{"compound": "NpAgBaO5", "space_group": "C2/c", "method": "r²SCAN shifted to the HSE06 gap", "long-wavelength limit of the optical refractive index n∞": 2.15, "electronic contribution to the dielectric constant": 4.61, "index of refraction at 589 nm": 2.30, "optical anisotropy Δn in the long-wavelength limit": 0.081, "optical anisotropy Δn (589 nm)": 0.153, "direct optical absorption onset E_onset at 1 μm⁻¹ [eV]": 2.47}
{"compound": "rutile VO2", "space_group": "P42/mnm", "system": "at 10 GPa", "method": "BEEF-vdW", "remark": "without LO-TO splitting", "maximum zone-center phonon frequency (no LO-TO splitting) [1/cm]": 711, "observed": "VO2 (low-temperature phase, P21/c) at ambient pressure: highest zone-centre phonon 710 cm⁻¹ (infrared-active, E perpendicular to a_m, infrared spectroscopy)"}
{"compound": "LaSe2", "space_group": "P2_1/c", "system": "lanthanum vacancy", "method": "HSE06", "remark": "further charges may be stable", "(0/-1) charge transition level above the VBM [eV]": 0.00, "(0/-1) charge transition level below the CBM [eV]": 0.68, "(-1/-2) charge transition level above the VBM [eV]": 0.03, "(-1/-2) charge transition level below the CBM [eV]": 0.65, "(-2/-3) charge transition level above the VBM [eV]": 0.06, "(-2/-3) charge transition level below the CBM [eV]": 0.62}
{"compound": "hexagonal Li2O2", "space_group": "P6_3/mmc", "system": "electron transport", "method": "r²SCAN + SOC", "thermoelectric power at 300 K and a carrier density of 1e+18 cm⁻³ [μV K⁻¹]": -534, "thermoelectric power at 300 K and a carrier density of 1e+19 cm⁻³ [μV K⁻¹]": -337, "thermoelectric power at 300 K and a carrier density of 1e+20 cm⁻³ [μV K⁻¹]": -156, "thermoelectric power at 300 K and a carrier density of 1e+21 cm⁻³ [μV K⁻¹]": -46}
{"compound": "RbKS", "space_group": "F-43m", "method": "PBEsol", "static εr": 6}
{"compound": "SnNb (11-22) surface", "space_group": "P6_3/mmc", "method": "r²SCAN", "surface energy γ [J/m²]": 0.4}
{"compound": "Y3CaO2N2", "space_group": "P4/mmm", "system": "compare: mixture", "method": "RPBE", "volume V from the Hammer–Hansen–Nørskov functional (RPBE) [Å³/atom]": 14.69, "formation energy computed using the RPBE functional [eV per atom]": -2.123}
{"compound": "FeLiRb2F6", "space_group": "Fm-3m", "method": "r²SCAN+U", "mean atomic volume [Å³/atom]": 14, "observed": "FeLiRb2F6 (R-3m): volume 14.37 Å³/atom (diffraction)"}
{"compound": "Mn2LaGeP", "space_group": "I4mm", "method": "r²SCAN", "average Bader volume per La atom [Å3]": 22.0, "average Bader volume per Mn atom [Å3]": 13.3, "average Bader volume per Ge atom [Å3]": 22.5, "average Bader volume per P atom [Å3]": 22.4}
{"compound": "Ti2LaNaO6", "space_group": "Pmn2_1", "method": "HSE06", "theoretical bandgap [eV]": 3.7}
{"compound": "Ru2Ba5O9Br2", "space_group": "P6_3/mmc", "method": "r²SCAN", "electron occupation of the 4p subshell per bromine atom": 5.8, "Br 4p-band center vs. VBM (occupied states) [eV]": -2.70}
{"compound": "C16H18FN", "space_group": "C2", "method": "r²SCAN+rVV10", "me* (DOS) [m_e]": 9.4, "effective density of states at the conduction band edge at 300 K [cm⁻³]": 7.3e+20, "gap to the next-higher conduction band [eV]": 0.01, "effective hole mass [m_e]": 3.0, "hole DOS effective mass [m_e]": 4.8, "hole effective density of states (Nv) at 300 K [cm⁻³]": 2.6e+20}
{"compound": "Cd6SeS5", "space_group": "P-62m", "method": "LDA", "remark": "without LO-TO splitting", "maximum zone-center phonon frequency (no LO-TO splitting) [1/cm]": 266}
{"compound": "EuCa2AsCl3", "space_group": "P4/mmm", "method": "r²SCAN+rVV10", "absorption cross section per particle volume (C_abs/V) for a small sphere immersed in water, 400 to 700 nm [μm²/μm³]": 6.5, "absorption cross section per particle volume (C_abs/V) for a small sphere immersed in water, 700 to 1350 nm [μm²/μm³]": 2.0}
{"compound": "1T-VS2", "space_group": "P-3m1", "system": "+2.4% uniaxial strain along [11-20]", "method": "HSE06+D3(BJ)", "lowest zone-center optical phonon frequency (negative if imaginary) [1/cm]": 192.9}
{"compound": "Cu2PtSc", "space_group": "Pmmn", "method": "r²SCAN", "resistivity ρ at 300 K [μΩ-cm]": 16}